Simulation summary

r2SCAN with spin–orbit coupling gives SrPt4As6 (space group C2/c) (remark: The undoped crystal's own electrons and holes change the coefficient by 10 μV/K or more up to 10¹⁹ per cm³ at 600 K and up to 10²⁰ at 900 K, and the second set's often at heavier doping and lower temperature too. Those values, of which some even have their sign reversed, hang on the gap, and on giving electrons and holes the same relaxation time. r2SCAN usually makes a gap too narrow. HSE06 gives these bands a gap of 0.49 eV) a thermoelectric power of the undoped crystal at 300 K of -119 uV/K, a thermoelectric power of the undoped crystal at 600 K of -60 uV/K and a thermoelectric power of the undoped crystal at 900 K of -62 uV/K.
PBEsol predicts that a neutral Zr vacancy (V_Zr) in HfZr2 (space group No. 191) (supercell size: 36 atoms) has an electronic density of states near the Fermi level (within about 0.4 eV) of 1.061 states/eV per atom.
r2SCAN gives Al on Ti's site next to F on O's site in anatase TiO2 (space group I41/amd) a minimum energy found with respect to the nearest pair for charge 0 and defect–defect distance 3.87 Å of 0.18 eV, a minimum energy found with respect to the nearest pair for charge 0 and defect–defect distance 4.24 Å of 0.19 eV and a minimum energy found with respect to the nearest pair for charge 0 and defect–defect distance 4.27 Å of 0.19 eV.
r2SCAN gives MnCo5Pt6 (space group No. 10) a principal component of the electric field gradient at the manganese site of -1.27 ×10²¹ V/m², a Mn quadrupolar coupling magnitude of 10.1 MHz and a highest-frequency Mn NQR line of 3.03 MHz.
PBEsol predicts that CaInI3 (space group No. 63) has a lowest q = 0 optical phonon frequency ν_opt (minus sign if imaginary) of 14.63 cm^-1, an average electronic part of the relative permittivity of 5.352 and a long-wavelength index of refraction (isotropic average) of 2.313.
r2SCAN predicts that MgGa5 (space group No. 65) has a Ga 4s partial density of states at the Fermi level per eV per Ga atom of 0.12 and a Ga 4p partial density of states at the Fermi level per eV per Ga atom of 0.27.
r2SCAN with spin–orbit coupling gives holes in Zr2FePdSb2 (space group No. 122) (remark: The undoped crystal's own electrons and holes change the coefficient by 10 μV/K or more up to 10¹⁸ per cm³ at 600 K and up to 10¹⁹ at 900 K, and the second set's often at heavier doping and lower temperature too. Those values, of which some even have their sign reversed, hang on the gap, and on giving electrons and holes the same relaxation time. HSE06 gives these bands a gap of 1.12 eV) a S (300 K, doping 1e+18 cm⁻³) of 705 uV/K, a S (300 K, doping 1e+19 cm⁻³) of 507 uV/K, a S (300 K, doping 1e+20 cm⁻³) of 312 uV/K and a S (300 K, doping 1e+21 cm⁻³) of 137 uV/K.
r2SCAN+rVV10 gives K2Er2PaS6 (space group No. 12) a net magnetisation without the 4f contribution of 1 μB per formula unit and a magnetisation excluding the 4f contribution of 0.038 T.
r2SCAN predicts that Sr3Ni2In3 (space group No. 63) has a mean Bader atomic volume of strontium of 21.7 Å^3, a mean Bader atomic volume of nickel of 23.7 Å^3 and a mean Bader atomic volume of indium of 34.4 Å^3.
r2SCAN gives ZnScCrS4 (space group No. 74) an electron effective mass mn* (density of states) of 0.51 m0, an effective density of states in the conduction band at 300 K of 9e+18 cm⁻³, an energy separation to the next conduction band of the same spin of 0.25 eV, an effective mass (holes) of 1.1 m0, a DOS effective mass m*_DOS (holes) of 3.0 m0 and a NV (300 K) of 1.3e+20 cm⁻³.
r2SCAN+rVV10 with HSE06 band edges predicts that O incorporated on the S sublattice (O_S) in 1T-hafnium disulfide (at the allowed chemical potentials that minimize its formation energy) has a formation energy (charge 0, Fermi level at VBM) of 0.56 eV.
r2SCAN predicts that Pd3AuAl4 (space group No. 146) has an elastic tensor component C11 of 253 GPa, an elastic tensor component C12 of 115 GPa, an elastic tensor component C13 of 115 GPa, an elastic tensor component C33 of 259 GPa, an elastic tensor component C44 of 74.1 GPa and an elastic tensor component C14 of 7.2 GPa.
r2SCAN+rVV10 predicts that Ba2In5As5 (space group Pnma) has a splitting of the top two valence bands of 0.00 eV.
PBEsol gives SrCuGe (space group P-6m2) a formation energy from the elements of -0.4 eV atom⁻¹.
r2SCAN gives Hf2Co3Al (space group No. 194) a formation energy from the elements of -0.4 eV atom⁻¹.
r2SCAN gives Ba2ZrTiO6 (space group Fm-3m) an electronic part of the relative permittivity (εel) of 5.13, a lattice contribution to the permittivity ε_latt of 125, a RI of 2.26, a birefringence δ of 0.000, a reflectivity below the band gap of 0.150 and an electronic polarizability αe of 19.0 Å³ per formula unit.
r2SCAN+rVV10 predicts that C2H3K2O5P (space group No. 14) has a principal component of the electric field gradient at the phosphorus site of 4.08 ×10²¹ V/m² and a quadrupole asymmetry parameter for phosphorus of 0.82.
r2SCAN-L gives V3Si2Ge4 (space group No. 5) a formation energy from the elements of -0.1 eV atom⁻¹.
PET-OMat-S (machine-learned potential) gives beta-molybdenum digermanide (space group No. 139) (uniaxial strain ε = +3% along [100]) a V/N of 16 Å³ per atom. Experimentally, unstrained MoGe2 (Pnma) has a volume of 15.65 Å³/atom (diffraction).
r2SCAN predicts that cadmium hexacyanoosmate(II) (Cd2Os(CN)6) (space group No. 162) has an elastic shear modulus of 21.8 GPa, a tensile modulus of 58.7 GPa, a Poisson's ratio of 0.35, a ρ of 4.09 g/cm3, a bulk modulus of elasticity of 64.6 GPa and a universal elastic anisotropy index of 1.1.
HSE06 gives the vacancy–Ti complex (V_Ga–Ti_Ga) in beta-gallium oxide (space group No. 12) (remark: shallow levels aren't counted) a highest stable q of 1 e and a q_min (most negative stable charge) of -2 e.
PET-MAD-S 1.6+D3(BJ) (machine-learned potential) predicts that HfZrRh2Sb2 (space group No. 160) has a lowest q = 0 optical phonon frequency ν_opt (minus sign if imaginary) of 87.24 cm^-1.
r2SCAN predicts that Sc2Rh5GeB2 (space group P4/mbm) has an average Bader charge of Sc of 1.65 e, an average Bader charge of Rh of -0.63 e, an average Bader charge of Ge of 0.16 e and an average Bader charge of B of -0.17 e.
HSE06 with spin–orbit coupling gives holes in hexagonal Rb3Bi (space group P63/mmc) a S (600 K, doping 1e+18 cm⁻³) of -65 uV/K, a S (600 K, doping 1e+19 cm⁻³) of -61 uV/K and a S (600 K, doping 1e+21 cm⁻³) of 149 uV/K.
HSE06 with spin–orbit coupling gives the In0.625Ga0.375P0.625Sb0.375–CdMgS (Cd fraction 0.8125) heterointerface on AlAs0.5625Sb0.4375(110) (remark: this method failed a lab check: barrier for electrons) a ΔEc (Cd0.8125Mg0.1875S relative to In0.625Ga0.375P0.625Sb0.375) of -0.225 eV.
HSE06+D3 gives cubic gallium arsenide a V/N of 22 Å³ per atom. When it is measured, the volume is 22.59 Å³/atom (diffraction).
HSE06 gives Al incorporated on the Zn sublattice (Al_Zn) in zinc thiogallate (ZnGa2S4) (space group No. 111) a transition level ε(+1/0) measured from the VBM of 3.13 eV and a transition level ε(+1/0) measured down from the CBM of 0.04 eV.
r2SCAN gives Y6Cu5Ga (space group No. 65) a ratio of absorption cross-section to particle volume for a small sphere suspended in water at wavelengths of 400 to 700 nm of 23 μm²/μm³ and a ratio of absorption cross-section to particle volume for a small sphere suspended in water at wavelengths of 700 to 1350 nm of 8.3 μm²/μm³.
PET-OMat-S (machine-learned potential) predicts that CaHfNb2B8 (space group Immm) has a lowest q = 0 optical phonon frequency ν_opt (minus sign if imaginary) of 159.4 cm^-1.
r2SCAN predicts that CaB2O4 (space group Cc) has a convex hull distance ΔE_hull of 94 meV per atom, a crystal binding energy relative to isolated atoms of 6.53 eV atom⁻¹ and a ρ of 3.01 g/cm3. When CaB2O4 (calciborite, Pccn) is measured, the density is 2.87 g/cm³ (single crystal, X-ray density, X-ray diffraction).
LDA predicts that Mg2Sn2Se3Te (space group Cm) (-2% biaxial strain in the (100) plane) has a strain energy of 5.356 meV per atom and a mean in-plane normal stress in the tension-positive convention of -1.829 GPa.
r2SCAN gives Ba2HoBiO6 (space group No. 225) a ρ of 7.82 g/cm3 and an energy relative to competing phases of 5 meV per atom.